* W2NiMgO8 (P1), at 300 K: r2SCAN+U frequency below which phonons contribute 50% of κL in 100 nm grains 71 cm^-1, frequency below which phonons contribute 90% of κL in 100 nm grains 255 cm^-1
* WO5Te (Cc), electrons: r2SCAN + spin-orbit coupling thermoelectric power (TEP) at 900 K with doping of 1e+18 per cubic centimetre -805 uV/K, thermoelectric power (TEP) at 900 K with doping of 1e+19 per cubic centimetre -607 uV/K, thermoelectric power (TEP) at 900 K with doping of 1e+20 per cubic centimetre -408 uV/K, thermoelectric power (TEP) at 900 K with doping of 1e+21 per cubic centimetre -208 uV/K
* Ba2SrBi2 (Cmc21): r2SCAN+rVV10 n-type DOS effective mass 0.41 m0, effective density of states in the conduction band at 300 K 6.5e+18 per cm³, splitting between the lowest and second-lowest conduction bands 0.61 eV, hole effective mass mp* 0.74 m0, valence band DOS mass 0.84 m0, effective density of states in the valence band at 300 K 1.9e+19 per cm³
* AlZnSr (P-6m2): r2SCAN atomic volume 25.7 Å³ per atom
* MoNb2 (I4/mmm): r2SCAN density of states within about 0.2 eV of the Fermi energy 0.885 states/eV per atom, mean carrier speed at the Fermi energy 5.430 10⁵ m/s, Drude plasma energy ħω_p averaged over directions 7.462 eV, ħω_p,ab 7.883 eV, c-axis unscreened plasma energy 6.538 eV, orientation-averaged ρλ product 6.319 10⁻¹⁶ Ω m²
* Rh4BaSb12 (Im-3): r2SCAN+rVV10 ΔEf -0.54 eV/atom
* SnNiF6 (R-3), at 300 K: r2SCAN+U median free path ℓ of the phonons that carry heat 23 nm, median vg of heat-carrying phonons 2.9 km s⁻¹, median lifetime of heat-carrying phonons 7.8 ps
* Ta(110) in contact with N-terminated Ta2N(0001) (ε-Fe2N structure): r2SCAN+rVV10 ideal work of separation 5.19 J/m², adhesion energy Wad (capped at twice the metal's surface energy) 5.19 J/m², equilibrium wetting angle θeq 35.4 deg, metal–substrate distance 1.32 Å
* double perovskite strontium yttrium niobate: r2SCAN ωLO,max 706 cm^-1
* CuTiY (P4/nmm), on the lattice of YScCu: LDA net magnetization 0.00 μB/atom
* Be4As2Te (P42/nmc): r2SCAN computed energy gap 1.01 eV
* BN (F-43m), S on N's site next to a vacancy of B: PBE0 E_bind for S_N^{•} + V_B^{×} -> (S_N–V_B)^{•} (positive means attraction) 2.43 eV, E_bind for S_N^{•} + V_B′′ -> (S_N–V_B)′ (positive means attraction) 4.21 eV
* Ba(BF4)F (Pmn21): r2SCAN shifted to the HSE06 gap n(0) 1.46, optical dielectric constant 2.13, RI at 589 nm 1.46, long-wavelength birefringence 0.012, birefringence at 589 nm 0.012, constringence 110
* Sn3ZnHf5 (P63/mcm): r2SCAN free-carrier plasma frequency 2.86 eV, rms Fermi velocity ⟨v_F²⟩^(1/2) 3.25 ×10⁵ m/s, resistivity–mean free path product (ρλ) 21.0 ×10⁻¹⁶ Ω m², min. plasma freq. 2.06 eV, plasma frequency along the direction where it is highest 4.00 eV, ρλ product along the best axis 11.4 ×10⁻¹⁶ Ω m²
* Cd3Mg2S4Se (Imm2), on the lattice of Mg2Zn3S4Se: r2SCAN mean clamped-ion dielectric constant 4.885, n_avg (long-wavelength limit, mean over directions) 2.210
* Fe2NbTi (P4/mmm): r2SCAN CIE L* 77, CIELAB a* 0.00, CIELAB b* (+ yellow, − blue) 0.00, chroma in the CIE L*a*b* colour space 0.00
* Sr2CoMoO6 (P-1): r2SCAN+U Néel temperature 11 K, T_MFA 45 K, asymptotic Curie temperature -52 K, width of the magnon spectrum 8.3 meV, maximum spin-wave velocity 9.4 km s⁻¹, lowest magnon velocity 0.25 km s⁻¹; vs observed: Sr2CoMoO6 (I4/m): Néel temperature = 36 K (for Co, of the Co moments, by neutron powder diffraction, on a polycrystal)
* In2Au (C2/m): r2SCAN real part of the relative permittivity at 633 nm -18, imaginary part of the relative permittivity at 633 nm 31
* Ca3Rh4Ga4 (I-43m): r2SCAN density of electronic states at εF 0.30 per eV per atom
* SrSnS3 (Pnma), electrons: HSE06 + spin-orbit coupling thermoelectric power (TEP) at 900 K with doping of 1e+18 per cubic centimetre -657 uV/K, thermoelectric power (TEP) at 900 K with doping of 1e+19 per cubic centimetre -459 uV/K, thermoelectric power (TEP) at 900 K with doping of 1e+20 per cubic centimetre -264 uV/K, thermoelectric power (TEP) at 900 K with doping of 1e+21 per cubic centimetre -92 uV/K
* PtRh3Ni2Al6 (I4mm): r2SCAN ΔEf -0.96 eV/atom
* TaO5As (P4/n): r2SCAN net magnetization 0.00 μB/atom
* SnSi2Ge3 (P3m1): GFN1-xTB (tight binding) incompressibility 70 GPa
* ZnAg2GeTe4 (I-4): HSE06 ΔEf -0.28 eV/atom
* PtLa8Se4S3 (R-3m): r2SCAN+rVV10 unscreened Drude plasma energy 2.45 eV, lowest principal unscreened plasma frequency 2.40 eV, energy of the lowest plasmon mode 11.53 eV, plasmonic FOM (−Re ε/Im ε) at 633 nm 0.48, solar-weighted absorptance of an optically thick sample 53 %, visible transmittance T_vis at a film thickness of 10 nm 73 %
* TiCu2Rb2S4 (P42/mcm), Nb-on-Ti substitution: r2SCAN with HSE06 band edges (remark: further charges may be stable) number of unpaired spins in charge state +1 0.00, number of unpaired spins in charge state 0 1
* YScN2 (R-3m), holes: HSE06 + spin-orbit coupling maximum power factor divided by relaxation time at 300 K 9.9 ×10¹⁰ W/(m K² s), maximum power factor divided by relaxation time at 600 K 29 ×10¹⁰ W/(m K² s), maximum power factor divided by relaxation time at 900 K 56 ×10¹⁰ W/(m K² s)
* amorphous Ge27Se48S25: r2SCAN (remark: a learned potential made the glass) static dielectric constant ε0 6.879
* CdPb4Se3Te2 (R-3m): optB88-vdW computed lowest direct bandgap 0.710 eV
* CuLaS2 (P21/c): DD-r2SCANH with spin-orbit coupling DD-r2SCANH minimum direct gap minus fundamental gap 0.00 eV
* V2Zr3Ge3 (P63/mcm): r2SCAN ΔEf -0.75 eV/atom
* lithium azide (R-3m): SCAN+rVV10 (remark: doubtful) harmonic mean of the directional hole effective masses 1.889 m0